First-principles data

PBEsol+DMFT run on tetragonal RhPt4Al5 (space group P4/m) finished: Sommerfeld coefficient γ = 8.50 mJ/(mol K²)
PBEsol+DMFT run on cubic NbPt3 (space group Pm-3m) finished: Sommerfeld coefficient γ = 17.304 mJ/(mol K²)
PBEsol+DMFT run on tetragonal HfReIr2Co2Al2 (space group P-4m2) finished: Sommerfeld coefficient γ = 25.632 mJ/(mol K²)
PBEsol+DMFT run on monoclinic FeRhS4 (space group P2_1/c), (010) face, 5.5 Å film finished: Sommerfeld coefficient γ = 14.364 mJ/(mol K²)
PBEsol+DMFT run on tetragonal Cu2SnGaP4 (space group I-4), on the lattice of Cu2SnSiP4 finished: Sommerfeld coefficient γ = 8.976 mJ/(mol K²)
PBEsol+DMFT run on cubic manganese (Mn) (space group Im-3m) finished: Sommerfeld coefficient γ = 12.17 mJ/(mol K²); vs measured: Mn (I-43m): Sommerfeld coefficient = 14 mJ/(mol K²) (low-temperature calorimetry)
PBEsol+DMFT run on YFe4Sn6, (001) film, about 9 Å thick (on the ordered crystal's own axes), with Si for the outermost Sn finished: Sommerfeld coefficient γ = 174.9 mJ/(mol K²)
PBEsol+DMFT run on Zr2Co (space group I4/mcm) finished: Sommerfeld coefficient γ = 9.147 mJ/(mol K²); vs measured: Sommerfeld coefficient = 27.99 mJ/(mol K²) (at a low temperature, by calorimetry)
PBEsol+DMFT run on tetragonal Sc4Ru3Si (space group P4/mmm), (110) face, 4.6 Å film finished: Sommerfeld coefficient γ = 18.944 mJ/(mol K²)
PBEsol+DMFT run on trigonal ZrMoSnS6 (space group P3m1) finished: Sommerfeld coefficient γ = 9.432 mJ/(mol K²)
PBEsol+DMFT run on orthorhombic CoNi7B4 (space group Amm2), +2% uniaxial strain along [001] finished: Sommerfeld coefficient γ = 28.57 mJ/(mol K²)
PBEsol+DMFT run on orthorhombic WMoO4 (space group Cmmm), -2.25% uniaxial strain along [001], other dimensions held finished: Sommerfeld coefficient γ = 4.380 mJ/(mol K²)
PBEsol+DMFT run on TiFeIrGa (space group F-43m), (110) surface, 8.4 Å film finished: Sommerfeld coefficient γ = 22.332 mJ/(mol K²)
PBEsol+DMFT run on hexagonal PtPd (space group P-6m2) finished: Sommerfeld coefficient γ = 9.508 mJ/(mol K²)
PBEsol+DMFT run on trigonal CV2 (space group P-3m1) finished: Sommerfeld coefficient γ = 3.069 mJ/(mol K²); vs measured: VC0.5 (alloy, orthorhombic, Pbcn): Sommerfeld coefficient = 2.27 mJ/(mol K²)
PBEsol+DMFT run on trigonal W4V2CN5 (space group P3m1), on the lattice of Nb4V2CN5 finished: Sommerfeld coefficient γ = 20.33 mJ/(mol K²)
PBEsol+DMFT run on FeCoAl2, (110) film, about 8 Å thick, with Pt for the outermost Co finished: Sommerfeld coefficient γ = 21.192 mJ/(mol K²)
PBEsol+DMFT run on Zr2Co3Al (space group R-3m) finished: Sommerfeld coefficient γ = 14.712 mJ/(mol K²)
PBEsol+DMFT run on tetragonal TiMnSb (space group P4/nmm) finished: Sommerfeld coefficient γ = 5.190 mJ/(mol K²)
PBEsol+DMFT run on orthorhombic MgRuO4 (space group Pnc2) finished: Sommerfeld coefficient γ = 10.410 mJ/(mol K²)
PBEsol+DMFT run on hexagonal TiAg2 (space group P6/mmm) finished: Sommerfeld coefficient γ = 7.455 mJ/(mol K²)
PBEsol+DMFT run on ZrTaRu2 (space group P4/mmm) finished: Sommerfeld coefficient γ = 8.092 mJ/(mol K²)
PBEsol+DMFT run on orthorhombic molybdenum phosphide (MoP) (space group Pnma) finished: Sommerfeld coefficient γ = 2.858 mJ/(mol K²); vs measured: MoP (P-6m2): Sommerfeld coefficient = 2.38 mJ/(mol K²) (from the heat capacity, on a single crystal)
PBEsol+DMFT run on tetragonal TaRu5Si4 (space group P4/mmm) finished: Sommerfeld coefficient γ = 8.58 mJ/(mol K²)